rVV10 gives a 2D sheet of monoclinic BiTe2 in C2/m (2-layer-thick film) a cleaving energy of 0.5 J m⁻².
PET-MAD-S 1.6 (machine-learned potential) predicts that orthorhombic Al5P4Sb in Imm2 has a lowest ω_opt(Γ) (< 0 if imaginary) of 73.94 cm-1, an average lattice thermal conductivity at 300 K of 29.33 W m⁻¹ K⁻¹ and an isotropic average of the lattice thermal conductivity tensor at 300 K in the absence of isotopic disorder of 29.59 W m⁻¹ K⁻¹.
r2SCAN+rVV10 predicts that rhombohedral BaTiO3(11-20) with a tetragonal CuInSe2(110) overlayer has a separation work of 1.01 J m⁻², a shortest film–substrate distance of 2.25 Å and an interfacial dipole shift of 1.19 eV.
DFT-r2SCAN gives tetragonal DyTiSi in P4/nmm a Dy 5d contribution to N(EF) in states per eV per Dy atom of 0.52, a Ti 3d contribution to N(EF) in states per eV per Ti atom of 0.52 and a Si 3p contribution to N(EF) in states per eV per Si atom of 0.099.
DFT-r2SCAN predicts that CrRh3 in Pm-3m has a largest phonon frequency in the Brillouin zone of 275 cm-1, an average phonon frequency of 179 cm-1, a Debye temperature from the first moment of the phonon density of states of 343 K, a maximum phonon gap width Δω_max of 0 cm-1, an energy of zero-point lattice vibrations of 33.3 meV per atom and a specific isochoric heat capacity cv at T = 298 K of 0.259 J/g·K.
PET-MAD-S 1.6 (machine-learned potential) predicts that rhombohedral YZrPSe in R3m has a formation energy of -1.7 eV per atom.
DFT-r2SCAN gives tetragonal Mn6FePt in P4/mmm a μ_Fe of 2.67 μ_B and a μ_Pt of 0.13 μ_B.
DFT-r2SCAN gives ScNbCo2Bi2 in Pmn21 an rms displacement of Co along the a axis at 298 K of 0.070 Å, an rms displacement of Co along the b axis at 298 K of 0.069 Å, an rms displacement of Co along c at 298 K of 0.069 Å, an rms displacement of Bi along the a axis at 298 K of 0.067 Å, an rms displacement of Bi along the b axis at 298 K of 0.067 Å and an rms displacement of Bi along c at 298 K of 0.066 Å.
DFT-r2SCAN gives orthorhombic Hf2Ir5Ge in Pbam a real relative permittivity (n² − k²) at 633 nm of 14 and an ε″(633 nm) of 23.
r2SCAN+SOC gives hole transport in monoclinic Zn2Sn2SbAs3 in C2 (remark: The undoped crystal's own electrons and holes change the coefficient by 10 μV/K or more up to 10¹⁸ per cm³ at 300 K, up to 10¹⁹ at 600 K and up to 10¹⁹ at 900 K, and the second set's often at heavier doping and lower temperature too. Those values, of which some even have their sign reversed, hang on the gap, and on giving electrons and holes the same relaxation time. r2SCAN usually makes a gap too narrow. HSE06 gives these bands a gap of 0.46 eV) a peak τ-scaled power factor σS²/τ at 300 K of 6.6 ×10¹⁰ W/(m K² s), a peak τ-scaled power factor σS²/τ at 600 K of 24 ×10¹⁰ W/(m K² s) and a peak τ-scaled power factor σS²/τ at 900 K of 48 ×10¹⁰ W/(m K² s).
DFT-r2SCAN predicts that monoclinic Zr4Zn2O in C2/m has an rms displacement of Zr along the a axis at 298 K of 0.075 Å, an rms displacement of Zr along the b axis at 298 K of 0.073 Å, an rms displacement of Zr along c at 298 K of 0.072 Å, an rms displacement of Zn along the a axis at 298 K of 0.087 Å, an rms displacement of Zn along the b axis at 298 K of 0.111 Å and an rms displacement of Zn along c at 298 K of 0.084 Å.
DFT-r2SCAN predicts that Sr2Pt3AgGe4 in P-4m2 has a width of the hyperbolic region of 0.00 eV and an average imaginary part of the interband relative permittivity (800–2500 nm) of 36.
DFT-r2SCAN gives orthorhombic Ca4InSn3 in Pmm2 an atomic volume of 31 A^3/atom.
MACE-MPA-0 (machine-learned potential) gives In5GaS8 in I-4 a C44 of 13.34 GPa, an isotropic Poisson ratio (VRH) of 0.338, a longitudinal acoustic velocity (polycrystalline average) of 3.771 km/s, a shear sound speed (polycrystalline) of 1.866 km/s and a θD from the mean sound velocity of 214.1 K.
r2SCAN+rVV10 shifted to the HSE06 gap gives monoclinic CsCrP2Se2S5 in C2 an absorption threshold for vertical transitions at α = 1 μm⁻¹ of 2.89 eV, a computed optical absorption onset relative to Eg of 0.08 eV, an absorption threshold for vertical transitions at α = 10 μm⁻¹ of 3.32 eV, a direct absorption coefficient at 589 nm of 0.00 per μm and a maximum theoretical PV efficiency for a 0.5-micrometer-thick absorber (direct absorption only) of 5.7 %.
PET-OMat-S (machine-learned potential) predicts that trigonal SnHg2STe2 in P-3m1 has an atomic volume of 28 A^3/atom.
a hybrid's calculation of manganese's light (HSE06 ΔSCF on r2SCAN+U's structure, scaled to measurement) gives tetragonal Cd2SiS4 in I-4 a Mn²⁺ photoluminescence (PL) energy of 2.033 eV.
Experimentally, SiO2 (amorphous, fused silica) has a band gap of 8.9 eV. DFT-HSE06 predicts that SiO2 in I-4 has a computed energy gap of 7.6 eV.
DFT-r2SCAN predicts that triclinic K2ZnCr4O14·2H2O in P-1 has a magnitude of CQ(Zn) of 5.73 MHz and a highest pure quadrupole resonance frequency of zinc of 1.70 MHz.
DFT-HSE06 gives trigonal CaInSnH in P3m1 (remark: doubtful; without LO-TO splitting) a top zone-centre optical mode of 1207 cm-1.
DFT-r2SCAN predicts that chalcopyrite BeGeP2 has a formation energy of -0.3 eV per atom.
r2SCAN+SOC gives rhombohedral Ta2RuCoSi2 in R-3m a mean density of states in a window of roughly ±0.4 eV centred on EF of 0.634 states/eV per atom.
DFT-r2SCAN gives monoclinic NaCu2(SeO4)2(OH)2 in C2/m (remark: without LO-TO splitting) a top zone-centre optical mode of 3448 cm-1.
r2SCAN+rVV10 predicts that monoclinic Ta2NiSe4S2 in C2/m has a barycentre of the filled part of the S 3p band referenced to the Fermi energy of -3.85 eV.
DFT-r2SCAN gives orthorhombic Zn3Sn2O7 in Cmc21 (T = 600 K) a frequency at 50% cumulative lattice thermal conductivity for 100 nm grains of 67 cm-1 and a frequency at 90% cumulative lattice thermal conductivity for 100 nm grains of 236 cm-1.
DFT-r2SCAN gives LaPbO2Br in I4mm (+2% biaxial strain in the (001) plane) a static k value of 21.
DFT-PBEsol gives rhombohedral Be3Cd2Zn2Te7 in R3m a lowest ω_opt(Γ) (< 0 if imaginary) of 22.24 cm-1.
r2SCAN+rVV10 predicts that monoclinic Sr6Te3SeS2 in C2/m (T = 600 K) has a median mean free path of heat-carrying phonons of 18 nm, a median velocity of the phonons responsible for heat conduction of 2.0 km/s and a median relaxation time τ of the heat carriers of 7.6 ps.
r2SCAN+rVV10 predicts that rhombohedral Sn2Cd3SeTe4 in R-3m has a lowest ω_opt(Γ) (< 0 if imaginary) of 31.74 cm-1.
RPA+ on r2SCAN's orbitals gives S(i) migration in AlN (-2 charge state) (remark: r2SCAN's barrier changed by +0.35 eV from the smaller supercell to the larger, so it may not be converged in the cell's size; this method missed its lab check) a (0 0 1) in-plane migration barrier of 1.19 eV.
r2SCAN+rVV10 gives P-6m2 WN(10-10) on F-43m CdS(110) (remark: this method failed a lab check: work of separation) a separation work of 0.47 J m⁻².
r2SCAN+U predicts that NiSn(SO4)2 in C2/m has a maximum local spin magnetic moment μ_spin within a sphere of 1.74 μ_B.